crystal  space group  case  expt.  theory  remark  work function φ [eV]
TiNb2C3  C2/c  (10-1) surface  -  r²SCAN  -  3.6
Ge2LaRh2(101) surface  I4/mmm, #139  terminated by La over Rh  -  r²SCAN  -  2.2
N4ScZr5(001) surface  C2/m, #12  terminated by a half-occupied layer of Zr over Zr and N  -  r²SCAN  -  3.6
CaCo2Sb2(100) surface  I4/mmm, #139  8.5 Å film  -  r²SCAN  -  4.3
CPbTi2 MAX phase(10-11) surface  -  terminated by Pb over Ti and C  -  r²SCAN  -  3.8
NiCu3  R-3m  (11-20) surface, 5.0 Å film  -  r²SCAN  doubtful  4.4
antiperovskite Mn3NRh(111) surface  Pm-3m, #221  terminated by a half-occupied layer of N over Mn3Rh  -  r²SCAN  -  4.8
IrTe2  C2/m  (201) surface  IrTe2 (P-3m1): work function = 5.3 eV (single crystal, (001) face, 298 K, photoemission secondary-electron edge)  r²SCAN  -  5.2
half-Heusler PtSbY(110) surface  -  terminated by PtSbY over PtSbY  -  r²SCAN  -  3.6
Ge4Ir(10-11) surface  P3121, #152  terminated by Ge over 2 Ge  -  r²SCAN  -  4.6
Fe3Al2B2  P2/m  (001) surface, ending in Al over Fe  -  r²SCAN  -  4.0
W6Ag  R-3  (10-11) surface, 7.8 Å film  -  r²SCAN+rVV10  -  4.4